First-principles data

Q: What does r2SCAN give for V_Ag× in SrAg2Sn2 intermetallic [I4/mmm, no. 139] (Ag-rich limit)?
A: The defect formation energy is 0.6 eV.

Q: What does HSE06 + spin-orbit coupling give for Cs3Bi intermetallic [Fm-3m, no. 225]?
A: The S_undoped(300 K) with DOS scattering is -882 μV K⁻¹, the S_undoped(600 K) with DOS scattering is -435 μV K⁻¹ and the S_undoped(900 K) with DOS scattering is -288 μV K⁻¹.

Q: What does r2SCAN+rVV10 give for Rb2SiCl6 [Fm-3m, no. 225]?
A: The mean atoms-in-molecules (AIM) basin volume for Rb is 25.8 Å3, the mean atoms-in-molecules (AIM) basin volume for Si is 4.3 Å3 and the mean atoms-in-molecules (AIM) basin volume for Cl is 28.9 Å3.

Task: estimate the LMBJ result for CaSr3Ge2S8 [C2, no. 5].
Answer: reciprocal of the direction-averaged inverse hole effective mass 1.136 m_e

Task: estimate the HSE06 result for V_Sr× in Cu4Sr2GeP3 [P-4m2, no. 115] (40-atom simulation cell).
Answer: DOS near EF (about ±0.4 eV) 0.277 states/eV per atom

Task: estimate the r2SCAN result for MoFeB (molybdenum iron boride) [Cmcm, no. 63].
Answer: enthalpy of formation -0.3 eV/atom

Q: What does r2SCAN give for In4Sn3O12 (indium tin oxide) [P1, no. 1] (remark: signs depend on the cell's orientation)?
A: The piezoelectric charge coefficient d21 is 1.9 pC/N, the piezoelectric charge coefficient d22 is -5.8 pC/N, the piezoelectric charge coefficient d23 is 4.0 pC/N, the piezoelectric charge coefficient d24 is -3.2 pC/N, the piezoelectric charge coefficient d25 is -3.4 pC/N and the piezoelectric charge coefficient d26 is 6.2 pC/N.

Task: estimate the HSE06 result for Mg6TiO8 (magnesium titanium oxide) [Fm-3m, no. 225] (remark: doubtful).
Answer: CBM effective mass 2.78 m_e

Task: estimate the r2SCAN+U result for a disordered solid solution of GdV0.875Ti0.125O3 [Pnma, no. 62].
Answer: mean V–O NN distance 2.03 Å and mean Ti–O NN distance 1.97 Å

Task: estimate the PBEsol result for CsZn4BiAs2 [P4/mmm] (at 1 GPa).
Answer: DOS near EF (about ±0.2 eV) 0.164 states/eV per atom

Q: What does r2SCAN give for Cu3VTe3S [R3m] (at 300 K)?
A: The ω at 50% κph accumulation (100 nm grains) is 44 1/cm and the ω at 90% κph accumulation (100 nm grains) is 76 1/cm.

Q: What does r2SCAN give for GaAl3O6 (gallium aluminum oxide) [Pna21, no. 33]?
A: The theoretical bandgap is 4.8 eV.
As measured, GaAl3O6 (alloy, R-3c) has a band gap of 7.88 eV (film, XPS energy-loss onset).

Q: What does r2SCAN give for Sc2InIrO8 [Cmmm] (remark: may be too low, without LO-TO splitting)?
A: The high-frequency edge of the phonon DOS is 784 1/cm.

Task: estimate the AFQMC result for NaCl-type BaO (4 GPa).
Answer: bulk modulus B 94 GPa
Measurements on BaO (6-coordinated, Fm-3m) at ambient pressure find a bulk modulus of 66.2 GPa.

Task: estimate the r2SCAN result for the Ba 3d core level of Ba6Ni5O15 (barium nickel oxide) [R32, no. 155] (reference: barium, in space group 229).
Answer: BE relative to the VBM 778.80 eV, XPS chemical shift -1.70 eV, initial-state component of the XPS chemical shift -3.32 eV and final-state contribution to the core-level shift 1.62 eV

Q: What does HSE06 give for C_O in cubic In2O3?
A: The total magnetic moment in charge state +2 is 0 Bohr magnetons.